DFT results

r2SCAN+rVV10 gives Cs₂ReOCl₅ (I4mm, No. 107) an electron occupation of the 5p subshell per cesium atom of 6.0, a normalized first moment of the occupied Cs 5p projected density of states about the VBM of -7.77 eV, an electron occupation of the 5d subshell per rhenium atom of 4.7, a normalized first moment of the occupied Re 5d projected density of states about the VBM of -4.31 eV, an electron occupation of the 2p subshell per oxygen atom of 4.5 and a normalized first moment of the occupied O 2p projected density of states about the VBM of -5.78 eV.
DFT (r2SCAN) predicts that Li₂CrHf₂S₆ (C2/m, No. 12) has a conduction-band effective mass of 0.92 mₑ.
DFT (r2SCAN) gives amorphous In92Mg8 oxide (remark: a learned potential made the glass) a static dielectric constant ε_0 of 15.624.
r2SCAN+rVV10 gives Cs₂SmYS₄ (P2/m, No. 10) a splitting of the top two valence bands of 0.00 eV.
DFT (r2SCAN) predicts that Nb₅Sn (Cmmm, No. 65) (remark: metallic, and in good metals electrons carry most of the heat) has an electronic contribution to the thermal conductivity at 300 K (Wiedemann–Franz law) of 14 W/(m·K), a bulk-to-shear modulus ratio of 3.12, a v_l of 5.27 km s⁻¹, a transverse elastic wave velocity v_t of 2.50 km s⁻¹, a Debye-averaged speed of sound of 2.81 km s⁻¹, a Θ_D of 316 K and a glass limit of κ_lat of 0.82 W/(m·K).
r2SCAN+rVV10 gives Ca₂BiF (P2₁/c, No. 14) an rms displacement of Ca along the a axis at 298 K of 0.104 Å, an rms displacement of Ca along the b axis at 298 K of 0.110 Å, a r.m.s. amplitude of thermal vibration of Ca along the c-axis at T = 298 K of 0.144 Å, an rms displacement of Bi along the a axis at 298 K of 0.091 Å, an rms displacement of Bi along the b axis at 298 K of 0.100 Å and a r.m.s. amplitude of thermal vibration of Bi along the c-axis at T = 298 K of 0.121 Å.
r2SCAN+rVV10 gives C6H2N3O7Tl (P21/c) an electron occupation of the 6s subshell per thallium atom of 1.9, a normalized first moment of the occupied Tl 6s projected density of states about the VBM of -2.30 eV, an electron occupation of the 6p subshell per thallium atom of 0.5, a normalized first moment of the occupied Tl 6p projected density of states about the VBM of -4.97 eV, an electron occupation of the 2p subshell per carbon atom of 2.5 and a normalized first moment of the occupied C 2p projected density of states about the VBM of -5.14 eV.
r2SCAN+rVV10 predicts that K₂Pb₅Cl₁₂ (C2/m, No. 12) has an electron occupation of the 3p subshell per potassium atom of 6.0, a normalized first moment of the occupied K 3p projected density of states about the VBM of -11.54 eV, an electron occupation of the 6s subshell per lead atom of 2.0, a normalized first moment of the occupied Pb 6s projected density of states about the VBM of -6.14 eV, an electron occupation of the 6p subshell per lead atom of 1.2 and an electron occupation of the 3p subshell per chlorine atom of 5.5.
DFT (r2SCAN) gives lutetium pyrosilicate (P4₃2₁2, No. 96) a cell volume per atom of 11.7 A^3/atom. Measurements on it find a volume of 11.70 Å³/atom (293 K, diffraction).
DFT (r2SCAN) predicts that Ba₂AgZn₄Al₃ (P4̄m2, No. 115) has a main component V_zz of the EFG tensor at Ba of -3.70 ×10²¹ V/m², a η_Q(Ba) of 0.15, a Ba quadrupolar coupling constant C_Q (absolute value) of 21.1 MHz, a highest ν_NQR(Ba) of 10.6 MHz, a main component V_zz of the EFG tensor at Ag of 12.3 ×10²¹ V/m² and a η_Q(Ag) of 0.00.
DFT (r2SCAN) predicts that RhV₂S₄ (C2/m, No. 12) has a net magnetic moment μ of 0.00 Bohr magnetons per atom.
DFT (r2SCAN) gives La₁₂GeSi₅ (Immm, No. 71) a largest on-site spin moment (sphere-integrated) of 0.15 μ_B.
band alignment in G0W0 (on r2SCAN's bands) predicts that the (0001) surface of Rb2Sn2O3 (R-3m) has an IP (G0W0, most stable surface) of 3.47 eV and a surface EA (G0W0) of 0.95 eV.
DFT (r2SCAN) predicts that CsCl-type LiHg (Pm3̄m, No. 221) has a shear modulus of 18.7 GPa, a Young's modulus (Y) of 47.8 GPa, a Poisson coefficient of 0.28, a density of 9.61 g/cm³, a B of 36.3 GPa and a universal anisotropy factor A_U of 1.5.
r2SCAN+rVV10 gives a-(Al₂O₃)₀.₅₁₅(HfO₂)₀.₂₈₈(SiO₂)₀.₁₉₇ (remark: a learned potential made the glass; this method failed its lab check; its conductivities tend to be low) a k_AF (T = 300 K) of 1.01 W/(m·K) and a 300 K thermal diffusivity of 0.434 mm²/s.
r2SCAN+D3(BJ) predicts that C8H12S4 (P-1) (at 1 GPa) has a theoretical VBM–CBM gap of 1.57 eV.
SevenNet-0 (machine-learned potential) predicts that Sr₂ZnPAs (Cmc2₁, No. 36) has a cell volume per atom of 27.1 A^3/atom.
r2SCAN+rVV10 predicts that a Ba₂HfS₄(001) slab (I4/mmm, No. 139) (top layer S, then Ba, from the bulk band edges) has a valence band maximum below the vacuum level of 4.62 eV.
MS1 predicts that Sr₅Mg (P6̄m2, No. 187) has a formation energy per atom of 0.06 eV atom⁻¹.
r2SCAN+rVV10 with HSE06 band edges predicts that LaYO₃(001) covered by ZnSe₂(110) has a valence band step from LaYO₃ to ZnSe₂ of 1.75 eV and a conduction band step from LaYO₃ to ZnSe₂ of -2.96 eV.
DFT (r2SCAN) predicts that Sr2CrN3 (Cmcm) has an elastic modulus c11 of 159 GPa, an elastic modulus c12 of 78.6 GPa, an elastic modulus c13 of 55.5 GPa, an elastic modulus c22 of 155 GPa, an elastic modulus c23 of 51.7 GPa and an elastic modulus c33 of 197 GPa.
DFT (r2SCAN) predicts that Sc₃Ag₂Zn₂ (C2/m, No. 12) has a density of 5.99 g/cm³, a cohesive energy (E_coh) of 3.23 eV atom⁻¹ and an electronic DOS g(E_F) of 0.704 per eV per atom.
DFT (r2SCAN) gives a Ba₂MnO₄(001) slab (I4/mmm, No. 139) a γ_surf of 0.36 J/m².
DFT (r2SCAN) predicts that FeAsTe (P21/c) has a density of 7.98 g/cm³, a formation energy ΔE_cp relative to the most competing phases of -4 meV atom⁻¹ and a cohesive energy (E_coh) of 3.38 eV atom⁻¹. In experiments on it, the density is 7.98 g/cm³ (arsenopyrite type, 298 K, X-ray density).